DFT results

We ran r2SCAN+rVV10 on Ba3SrIr [Cc] and found that its elastic constant (C44) is 8.4 GPa, its elastic constant (C55) is 8.3 GPa, its elastic constant (C66) is 4.2 GPa, its elastic constant (C15) is 2.1 GPa, its elastic constant (C25) is 0.7 GPa and its elastic constant (C35) is 2.6 GPa. We ran r2SCAN on Fe3Zn [Cmmm] and found that its elastic constant (C11) is 199 GPa, its elastic constant (C12) is 143 GPa, its elastic constant (C13) is 117 GPa, its elastic constant (C22) is 300 GPa, its elastic constant (C23) is 45.9 GPa and its elastic constant (C33) is 280 GPa. We ran r2SCAN on KCr3S5 [C2/m] and found that its elastic constant (C44) is 48.8 GPa, its elastic constant (C55) is 37.3 GPa, its elastic constant (C66) is 32.3 GPa, its elastic constant (C15) is -1.8 GPa, its elastic constant (C25) is 2.1 GPa and its elastic constant (C35) is -2.0 GPa. We ran r2SCAN on Sc3CuN [Cmcm] and found that its elastic constant (C11) is 204 GPa, its elastic constant (C12) is 68.0 GPa, its elastic constant (C13) is 66.7 GPa, its elastic constant (C22) is 173 GPa, its elastic constant (C23) is 70.3 GPa and its elastic constant (C33) is 188 GPa. We ran r2SCAN on Pt2AuSi4 [R-3m] (remark: elastically unstable) and found that its elastic constant (C11) is 184 GPa, its elastic constant (C12) is 146 GPa, its elastic constant (C13) is 94.3 GPa, its elastic constant (C33) is 315 GPa, its elastic constant (C44) is -37.8 GPa and its elastic constant (C14) is -23.7 GPa. We ran r2SCAN on ScGe2 [Cmcm] and found that its elastic constant (C11) is 162 GPa, its elastic constant (C12) is 57.8 GPa, its elastic constant (C13) is 61.9 GPa, its elastic constant (C22) is 109 GPa, its elastic constant (C23) is 47.1 GPa and its elastic constant (C33) is 193 GPa. When Cu3B2P2O9(HPO4)(OH)2 [Cc] is calculated with r2SCAN, the elastic constant (C46) is 1.0 GPa. When RbY2CuS4 [Cmcm] is calculated with r2SCAN, the elastic constant (C44) is 27.7 GPa, the elastic constant (C55) is 33.0 GPa and the elastic constant (C66) is 44.7 GPa. When LaYS3 [Pnma] is calculated with r2SCAN+rVV10, the elastic constant (C11) is 153 GPa, the elastic constant (C12) is 54.3 GPa, the elastic constant (C13) is 61.4 GPa, the elastic constant (C22) is 97.7 GPa, the elastic constant (C23) is 45.5 GPa and the elastic constant (C33) is 94.9 GPa. When Zn3WN4 [I-42m] is calculated with r2SCAN, the elastic constant (C11) is 225 GPa, the elastic constant (C12) is 130 GPa, the elastic constant (C13) is 133 GPa, the elastic constant (C33) is 221 GPa, the elastic constant (C44) is 87.9 GPa and the elastic constant (C66) is 90.8 GPa. When Y2Ag2SeS3 [Cm] is calculated with r2SCAN, the elastic constant (C11) is 126 GPa, the elastic constant (C12) is 35.3 GPa, the elastic constant (C13) is 50.7 GPa, the elastic constant (C22) is 127 GPa, the elastic constant (C23) is 46.5 GPa and the elastic constant (C33) is 95.7 GPa. When CaPt3Cu2 [P6/mmm] is calculated with r2SCAN, the elastic constant (C11) is 254 GPa, the elastic constant (C12) is 112 GPa, the elastic constant (C13) is 100 GPa, the elastic constant (C33) is 275 GPa and the elastic constant (C44) is 58.1 GPa. When ScNiRhAl [F-43m] is calculated with r2SCAN, the elastic constant (C11) is 166 GPa, the elastic constant (C12) is 155 GPa and the elastic constant (C44) is 79.3 GPa. We ran r2SCAN on MgCd3(SeO3)4 [P-1] and found that its elastic constant (C44) is 23.9 GPa, its elastic constant (C55) is 25.4 GPa, its elastic constant (C66) is 29.5 GPa, its elastic constant (C14) is 1.0 GPa, its elastic constant (C15) is -1.4 GPa and its elastic constant (C16) is 2.8 GPa. We ran r2SCAN+rVV10 on Ba5As2OS [Cmc21] and found that its elastic constant (C11) is 73.9 GPa, its elastic constant (C12) is 29.3 GPa, its elastic constant (C13) is 26.4 GPa, its elastic constant (C22) is 44.4 GPa, its elastic constant (C23) is 26.0 GPa and its elastic constant (C33) is 35.3 GPa. When Li2MnF5 [C2/c] is calculated with r2SCAN+U, the elastic constant (C11) is 74.8 GPa, the elastic constant (C12) is 39.9 GPa, the elastic constant (C13) is 31.5 GPa, the elastic constant (C22) is 117 GPa, the elastic constant (C23) is 49.2 GPa and the elastic constant (C33) is 99.2 GPa. When Zr6CoSn2 [P-62m] is calculated with r2SCAN, the elastic constant (C11) is 191 GPa, the elastic constant (C12) is 69.9 GPa, the elastic constant (C13) is 89.7 GPa, the elastic constant (C33) is 162 GPa and the elastic constant (C44) is 75.1 GPa. Experimentally, Ir (Fm-3m) has a C11 of 580 GPa (single crystal, 300 K), a C12 of 242 GPa (single crystal, 300 K) and a C44 of 256 GPa (single crystal, 300 K). We ran r2SCAN on Ir and found that its elastic constant (C11) is 635 GPa, its elastic constant (C12) is 252 GPa and its elastic constant (C44) is 277 GPa. When barentsite (Na7Al(CO3)2(HCO3)2F4) is calculated with r2SCAN, the elastic constant (C45) is -16.8 GPa, the elastic constant (C46) is -1.8 GPa and the elastic constant (C56) is 1.3 GPa. When YVFe4 [F-43m] is calculated with r2SCAN, the elastic constant (C11) is 180 GPa, the elastic constant (C12) is 86.0 GPa and the elastic constant (C44) is 67.6 GPa. When Sr2AgGaF8 [C2/m] is calculated with r2SCAN (remark: elastically unstable), the elastic constant (C11) is 120 GPa, the elastic constant (C12) is 12.9 GPa, the elastic constant (C13) is 54.8 GPa, the elastic constant (C22) is 83.2 GPa, the elastic constant (C23) is 17.4 GPa and the elastic constant (C33) is 90.7 GPa. We ran r2SCAN on Ti3Nb [Pmmn] and found that its elastic constant (C44) is 27.2 GPa, its elastic constant (C55) is 5.9 GPa and its elastic constant (C66) is 36.0 GPa. We ran r2SCAN+U on AlCr2VO6 [R3] and found that its elastic constant (C11) is 397 GPa, its elastic constant (C12) is 153 GPa, its elastic constant (C13) is 160 GPa, its elastic constant (C33) is 385 GPa, its elastic constant (C44) is 129 GPa and its elastic constant (C14) is -4.0 GPa. When SrLa2Pd9 [R-3m] is calculated with r2SCAN, the elastic constant (C11) is 174 GPa, the elastic constant (C12) is 100 GPa, the elastic constant (C13) is 80.0 GPa, the elastic constant (C33) is 182 GPa, the elastic constant (C44) is 27.0 GPa and the elastic constant (C14) is 13.4 GPa. When C8H6Cl2CuN2 [C2/m] is calculated with r2SCAN+rVV10, the elastic constant (C44) is 17.9 GPa, the elastic constant (C55) is 6.5 GPa, the elastic constant (C66) is 3.6 GPa, the elastic constant (C15) is -2.1 GPa, the elastic constant (C25) is 1.4 GPa and the elastic constant (C35) is 4.0 GPa. We ran r2SCAN+U on MgVBO4 [Cmcm] and found that its elastic constant (C11) is 344 GPa, its elastic constant (C12) is 76.4 GPa, its elastic constant (C13) is 130 GPa, its elastic constant (C22) is 409 GPa, its elastic constant (C23) is 188 GPa and its elastic constant (C33) is 382 GPa. We ran r2SCAN+U on Lu2Co(SO4)2(TeO3)2 [P-1] and found that its elastic constant (C45) is -2.2 GPa, its elastic constant (C46) is -7.3 GPa and its elastic constant (C56) is 0.9 GPa. We ran r2SCAN+rVV10 on C30H24CdN4O8 [P-1] and found that its elastic constant (C11) is 37.9 GPa, its elastic constant (C12) is 16.0 GPa, its elastic constant (C13) is 23.8 GPa, its elastic constant (C22) is 16.5 GPa, its elastic constant (C23) is 15.8 GPa and its elastic constant (C33) is 38.6 GPa. When Ti6RuTe2 [P-62m] is calculated with r2SCAN, the elastic constant (C11) is 208 GPa, the elastic constant (C12) is 111 GPa, the elastic constant (C13) is 87.1 GPa, the elastic constant (C33) is 187 GPa and the elastic constant (C44) is 72.7 GPa. When Ba2SeO5 [I4mm] is calculated with r2SCAN (remark: elastically unstable), the elastic constant (C11) is 99.2 GPa, the elastic constant (C12) is 39.9 GPa, the elastic constant (C13) is 35.1 GPa, the elastic constant (C33) is 88.2 GPa, the elastic constant (C44) is 24.6 GPa and the elastic constant (C66) is -7.9 GPa. We ran r2SCAN on Ca4Zn3In [I4/mmm] and found that its elastic constant (C11) is 77.2 GPa, its elastic constant (C12) is 3.3 GPa, its elastic constant (C13) is 28.8 GPa, its elastic constant (C33) is 54.9 GPa, its elastic constant (C44) is 35.0 GPa and its elastic constant (C66) is 11.8 GPa. We ran r2SCAN on KCr5Se8 [C2/m] and found that its elastic constant (C11) is 89.3 GPa, its elastic constant (C12) is 28.6 GPa, its elastic constant (C13) is 31.9 GPa, its elastic constant (C22) is 120 GPa, its elastic constant (C23) is 30.2 GPa and its elastic constant (C33) is 83.8 GPa.